Formula & Space group & Case & Functional & Volume [Å³/atom] & lab value \\
\hline
Cl6CsInZn2 & #15 & - & r2SCAN+rVV10 & 28.5 & - \\
monoclinic hafnium oxide & #14 & at 6 GPa & PET-MAD-S 1.6 (machine-learned potential) & 11.2 & HfO2 (P21/c) at ambient pressure: volume 11.53 Å³/atom (diffraction) \\
IrK4O8Rh3 & #166 & - & DFT-r2SCAN & 12.7 & - \\
GePo3O8 & Ia-3 & - & DFT-HSE06 & 13.0 & - \\
Nb5Cu & Cmmm & - & PET-OMat-S (machine-learned potential) & 17.4 & - \\
Ga2MgY2 & #127 & - & DFT-r2SCAN & 23.3 & - \\
Ta3Mn3Ir3Al2Tl & Imm2 & - & r2SCAN+rVV10 & 14.5 & - \\
Rb2AgCaCl6 & P4/mmm & - & r2SCAN+rVV10 & 28.2 & - \\
Ag3FO4S & #215 & -2% uniaxial strain along [110] & DFT-r2SCAN & 13.8 & - \\
Y0.5Gd0.5NbO4 & #15 & disordered solid solution & DFT-r2SCAN & 12.5 & - \\
AlCo2NiPtSi & #24 & - & DFT-r2SCAN & 13.3 & - \\
barium hexatitanate (BaTi6O13) & #2 & - & DFT-r2SCAN & 13.4 & volume 11.44 Å³/atom (diffraction) \\
Cl2Li2S2Sn & #166 & - & DFT-r2SCAN & 22.0 & - \\
Ge10ReU2 & #123 & - & DFT-r2SCAN & 18.8 & - \\
Ca8GeP2Sn & #139 & - & DFT (LDA) & 28.3 & - \\
PTe2V2 & #166 & - & r2SCAN+rVV10 & 21.3 & - \\
rock-salt indium nitride & - & - & HISS & 12.2 & InN (P63mc): volume 15.39 Å³/atom (diffraction) \\
MnPbPd2 & #225 & - & TM & 16.8 & - \\
Cl4RbTi & #15 & - & r2SCAN+U+rVV10 & 29.7 & - \\
tantalum disulfide (TaS2) & #8 & - & rVV10 & 20.0 & TaS2 (Fmm2): volume 35.06 Å³/atom (diffraction) \\
Ti2Sn & P63/mmc & +1.5% uniaxial strain along [11-20] & DFT-HSE06 & 18.1 & unstrained Ti2Sn (P63/mmc): volume 17.81 Å³/atom (diffraction) \\
4Ha-niobium diselenide & - & - & r2SCAN+rVV10 & 22.4 & volume 21.56 Å³/atom (diffraction) \\
Fe5Ga & #12 & - & DFT-r2SCAN & 12.0 & - \\
tantalum diselenide (TaSe2) & #42 & +1% biaxial strain in the (010) plane & rVV10 & 23.5 & unstrained TaSe2 (P63/mmc): volume 21.58 Å³/atom (diffraction) \\